Simulation summary

[DFT-r2SCAN] Rh2B (Fdd2): principal EFG component Vzz at the B site = 0.39 ×10²¹ V/m², asymmetry parameter η of the B EFG tensor = 0.66, absolute value of eQV_zz/h at the boron nucleus = 0.387 MHz, maximum boron nuclear quadrupole resonance (NQR) frequency = 0.207 MHz
[r2SCAN+rVV10] S4ScTl2Y (#10): principal EFG component Vzz at the Y site = 2.10 ×10²¹ V/m², asymmetry parameter η of the Y EFG tensor = 0.56, principal EFG component Vzz at the Sc site = 0.62 ×10²¹ V/m², asymmetry parameter η of the Sc EFG tensor = 0.22, absolute value of eQV_zz/h at the scandium nucleus = 3.29 MHz, maximum scandium nuclear quadrupole resonance (NQR) frequency = 0.701 MHz
[r2SCAN+rVV10] AgCl5Se (#15): principal EFG component Vzz at the Ag site = -17.3 ×10²¹ V/m², asymmetry parameter η of the Ag EFG tensor = 0.35, principal EFG component Vzz at the Se site = -11.4 ×10²¹ V/m², asymmetry parameter η of the Se EFG tensor = 0.49
[DFT-r2SCAN] paraelectric lithium metaniobate: principal EFG component Vzz at the Li site = 0.25 ×10²¹ V/m², asymmetry parameter η of the Li EFG tensor = 0.00, absolute value of eQV_zz/h at the lithium nucleus = 0.239 MHz, maximum lithium nuclear quadrupole resonance (NQR) frequency = 0.120 MHz, principal EFG component Vzz at the Nb site = -0.54 ×10²¹ V/m², asymmetry parameter η of the Nb EFG tensor = 0.00 [lab value: LiNbO3 (R3c): quadrupole coupling 0.0552 MHz (for Li, for ⁷Li)]
[r2SCAN+rVV10] La2PaRb2Se6 (#12): principal EFG component Vzz at the Rb site = -3.49 ×10²¹ V/m², asymmetry parameter η of the Rb EFG tensor = 0.15, absolute value of eQV_zz/h at the rubidium nucleus = 11.3 MHz, maximum rubidium nuclear quadrupole resonance (NQR) frequency = 5.65 MHz, principal EFG component Vzz at the La site = 5.62 ×10²¹ V/m², asymmetry parameter η of the La EFG tensor = 0.06
[DFT-r2SCAN] Co8HfMnTi2 (#160): principal EFG component Vzz at the Hf site = 0.18 ×10²¹ V/m², asymmetry parameter η of the Hf EFG tensor = 0.00, absolute value of eQV_zz/h at the hafnium nucleus = 14.4 MHz, maximum hafnium nuclear quadrupole resonance (NQR) frequency = 3.09 MHz, principal EFG component Vzz at the Mn site = 0.37 ×10²¹ V/m², asymmetry parameter η of the Mn EFG tensor = 0.00
[r2SCAN+U+rVV10] Cl6CsMoRb2 (#59): principal EFG component Vzz at the Cs site = -6.82 ×10²¹ V/m², asymmetry parameter η of the Cs EFG tensor = 0.83, absolute value of eQV_zz/h at the cesium nucleus = 0.565 MHz, maximum cesium nuclear quadrupole resonance (NQR) frequency = 0.112 MHz, principal EFG component Vzz at the Rb site = 2.66 ×10²¹ V/m², asymmetry parameter η of the Rb EFG tensor = 0.76
[DFT-r2SCAN] Fe4CoPt3 (I4/mmm): principal EFG component Vzz at the Fe site = 0.73 ×10²¹ V/m², principal EFG component Vzz at the Co site = 1.41 ×10²¹ V/m², asymmetry parameter η of the Co EFG tensor = 0.00, absolute value of eQV_zz/h at the cobalt nucleus = 14.3 MHz, maximum cobalt nuclear quadrupole resonance (NQR) frequency = 3.06 MHz